cubic Al1 Cu1 Ni1 Ta1 in F-43m
functional: PBEsol+DMFT
Sommerfeld parameter γ: 4.456 mJ/(mol K²)

MnP-type NiSi in Pnma, -3% uniaxial strain along [001]
functional: PBEsol+DMFT
Sommerfeld parameter γ: 1.302 mJ/(mol K²)
experimental value: unstrained NiSi (Pnma): Sommerfeld coefficient = 1.73 mJ/(mol K²)